DFT results

r²SCAN run on Pd8SnTe2 (palladium tin telluride) [C2/m, no. 12] finished: volume = 17.2 Å³ per atom
r²SCAN+rVV10 run on C18H24N2O4 [P-1, no. 2] finished: volume = 8.5 Å³ per atom; vs lab value: volume 9.02 Å³/atom (93 K, diffraction)
r²SCAN run on AlSrSiH [P3m1, no. 156] finished: volume = 19.1 Å³ per atom
r²SCAN run on CrNiAg2 [I4/mmm] finished: volume = 15.0 Å³ per atom
r²SCAN+U+rVV10 run on CuPdN4O12 [P21, no. 4] finished: volume = 12.9 Å³ per atom
r²SCAN+D3(BJ) run on C18H4Cl4N4S4 [P-1, no. 2], at 2 GPa (remark: doubtful: the cell isn't fully relaxed) finished: volume = 12.2 Å³ per atom; vs lab value: C18H4Cl4N4S4 (P-1) at ambient pressure: volume 13.47 Å³/atom (93 K, diffraction)
r²SCAN run on Sr4TiTa3O12 (strontium titanium tantalum oxide) [P4/mmm, no. 123] finished: volume = 12.9 Å³ per atom
PET-OMat-S (machine-learned potential) run on AgZn2AlO4 (silver zinc aluminum oxide) [I-42m, no. 121] finished: volume = 12.6 Å³ per atom
MACE-MPA-0 (machine-learned potential) run on VTl2F4 (vanadium thallium fluoride) [I4/mmm, no. 139] (remark: doubtful: it relaxed to a cell whose proportions differ from the given one's by over 8%) finished: volume = 18.5 Å³ per atom
r²SCAN run on Li-Hg-Pb compound LiHgPb2 [P4/mmm, no. 123] finished: volume = 24.8 Å³ per atom
GGA-PBEsol run on Sc-Pt-Cu compound ScPtCu [I4mm, no. 107] finished: volume = 15.6 Å³ per atom
GFN1-xTB (tight binding) run on Ti-Pb compound Ti8Pb [I4/mmm, no. 139] (remark: doubtful: it relaxed to a cell whose proportions differ from the given one's by over 8%) finished: volume = 18.5 Å³ per atom
DFT-LDA run on Co2AlSi (cobalt aluminum silicide) [Fm-3m, no. 225], spins ferromagnetic finished: volume = 10.5 Å³ per atom
GFN1-xTB (tight binding) run on InB3NP3 [Pm, no. 6], at 9 GPa finished: volume = 12.4 Å³ per atom
vdW-DF3-opt2 run on Ba2GdInTe5 (barium gadolinium indium telluride) [Cmc21, no. 36] finished: volume = 35.9 Å³ per atom; vs lab value: volume 35.32 Å³/atom (153 K, diffraction)
PET-OMAD-S (machine-learned potential) run on ordered Hf0.75Zr0.25Sb0.5As0.5 [P-3m1, no. 164], +3% biaxial strain in the (10-10) plane finished: volume = 21.9 Å³ per atom